{"compound": "Li2SrPuCl8", "space_group": "P2/m, No. 10", "method": "r2SCAN+rVV10", "hole mass (at 15° from [10−1]) [m_e]": 1.8, "hole mass (at 16° from [101]) [m_e]": 12}
{"compound": "YRh4Si2", "space_group": "Pnma, No. 62", "method": "DFT (PBEsol)", "plasma energy (a) [eV]": 1.6, "plasma energy (b) [eV]": 2.9, "plasma energy (c) [eV]": 1.8}
{"compound": "BaV2O5(SeO3)", "space_group": "Pnma, No. 62", "method": "RPBE", "remark": "it relaxed far from the starting structure", "volume [Å³ per atom]": 17.9, "experiment": "volume = 14.02 Å³/atom (296 K, diffraction)"}
{"compound": "Mg14MnFeO16", "space_group": "P4/mmm", "method": "HSE06 hybrid DFT", "sizes of the largest moments within atomic spheres (Mn) [μB]": 4.15, "sizes of the largest moments within atomic spheres (Fe) [μB]": 3.44}
{"compound": "La4Sb2N", "space_group": "I4/mmm", "method": "r2SCAN+rVV10", "interband ε2 (0.5 eV)": 36, "interband ε2 (0.75 eV)": 21, "interband ε2 (1 eV)": 12, "interband ε2 (1.25 eV)": 8.8, "interband ε2 (1.5 eV)": 6.3, "interband ε2 (2 eV)": 7.5}
{"compound": "CoPt2Cu", "space_group": "P4/mmm, No. 123", "method": "BEEF-vdW", "formation energy [eV per atom]": -0.12}
{"compound": "Ta2NbWC3", "space_group": "R3m, No. 160", "method": "SCAN", "remark": "doubtful: it includes the strain energy of another functional's geometry", "formation energy [eV per atom]": -0.42}
{"compound": "Tm(SeO3)Cl", "space_group": "Pnma, No. 62", "system": "(010) slab, O-terminated, with TmSeOCl beneath", "method": "r2SCAN meta-GGA", "surface energy [J/m²]": 0.49}
{"compound": "CuBeAlSi2S7", "space_group": "P6_1, No. 169", "method": "r2SCAN meta-GGA", "formation energy [eV per atom]": -0.83}
{"compound": "Ag2TiV2Te6", "space_group": "C2/m", "method": "r2SCAN+rVV10", "field gradient Vzz (Ag) [×10²¹ V/m²]": -1.43, "field gradient's asymmetry (Ag)": 0.93, "field gradient Vzz (Ti) [×10²¹ V/m²]": -2.37, "field gradient's asymmetry (Ti)": 0.93, "quadrupole coupling size (Ti) [MHz]": 14.1, "highest NQR line (Ti) [MHz]": 2.75}
{"compound": "YAg5", "space_group": "F-43m, No. 216", "method": "r2SCAN meta-GGA", "remark": "metallic, and in good metals electrons carry most of the heat", "bulk over shear modulus": 3.21, "longitudinal sound speed [km/s]": 3.85, "transverse sound speed [km/s]": 1.81, "mean sound speed [km/s]": 2.03, "Debye temperature [K]": 225, "minimum lattice thermal conductivity [W/(m K)]": 0.57}
{"compound": "LiGeBr3", "space_group": "R3c, No. 161", "method": "r2SCAN+rVV10", "energy above hull [meV/atom]": 17, "cohesive energy [eV/atom]": 3.04, "density [g/cm³]": 3.84}
{"compound": "CdHg4Zn3Te8", "space_group": "P3m1", "method": "PET-OMat-S (machine-learned potential)", "shear modulus (Hill average) [GPa]": 14.93, "Young's modulus (Hill average) [GPa]": 39.31, "elastic constant C11 [GPa]": 55.61, "elastic constant C12 [GPa]": 28.22, "elastic constant C13 [GPa]": 21.42, "elastic constant C33 [GPa]": 68.40}
{"compound": "C5H6ClN3O2", "space_group": "P-1, No. 2", "method": "r2SCAN+rVV10", "elastic constant (C11) [GPa]": 22.9, "elastic constant (C12) [GPa]": 8.0, "elastic constant (C13) [GPa]": 4.4, "elastic constant (C22) [GPa]": 32.7, "elastic constant (C23) [GPa]": 11.0, "elastic constant (C33) [GPa]": 43.2}
{"compound": "TaSe3(10-1)/rhombohedral GeTe(11-20) interface", "method": "r2SCAN+rVV10", "shortest distance across [Å]": 3.03, "interface dipole [eV]": 0.41}
{"compound": "PbHo2S4", "space_group": "Pnma, No. 62", "method": "r2SCAN meta-GGA", "field gradient Vzz (Pb) [×10²¹ V/m²]": -6.25, "field gradient's asymmetry (Pb)": 0.36}
{"compound": "MgHfMoO6", "space_group": "P4_2nm, No. 102", "method": "r2SCAN meta-GGA", "nearest neighbours (Mo–O) [Å]": 1.90, "nearest neighbours (Hf–O) [Å]": 2.06, "nearest neighbours (Mg–O) [Å]": 2.08}
{"compound": "LaPd2Au4", "space_group": "I4/mmm, No. 139", "method": "r2SCAN meta-GGA", "permittivity at 633 nm (ε1)": -4.5, "permittivity at 633 nm (ε2)": 15}
{"compound": "TaPt6Cu5", "space_group": "Cmmm, No. 65", "method": "r2SCAN meta-GGA", "formation energy [eV per atom]": -0.38}
{"compound": "Rb2PtS2", "space_group": "Immm", "method": "r2SCAN+rVV10", "gap slope with pressure [meV/GPa]": 14.5, "calculated gap slope with log volume [eV]": -0.56, "calculated least direct gap slope with log volume [eV]": -1.23, "hydrostatic bulk modulus [GPa]": 38.9}
{"compound": "Y5Rh2In4", "space_group": "Pbam, No. 55", "system": "(010) slab, terminated by half a layer of Y, with In beneath", "method": "r2SCAN meta-GGA", "work function [eV]": 3.39}
{"compound": "Nb4RuIr3", "space_group": "Pmmm, No. 47", "method": "r2SCAN meta-GGA", "mean Bader basin volume (Nb) [Å³]": 12.8, "mean Bader basin volume (Ru) [Å³]": 17.2, "mean Bader basin volume (Ir) [Å³]": 19.4}
{"compound": "CaNiIn4", "space_group": "Cmcm, No. 63", "system": "(100) slab, spin-unpolarized", "method": "DFT (PBEsol)", "work function [eV]": 4.03}
{"compound": "YRh4Ga6", "space_group": "P-6m2, No. 187", "method": "r2SCAN meta-GGA", "electrons per atom (filled shells, Y 4d)": 1.9, "band centre from the Fermi level (filled shells, Y 4d) [eV]": -2.60, "electrons per atom (filled shells, Rh 4d)": 8.4, "band centre from the Fermi level (filled shells, Rh 4d) [eV]": -2.68, "electrons per atom (filled shells, Ga 4s)": 1.1, "band centre from the Fermi level (filled shells, Ga 4s) [eV]": -6.84}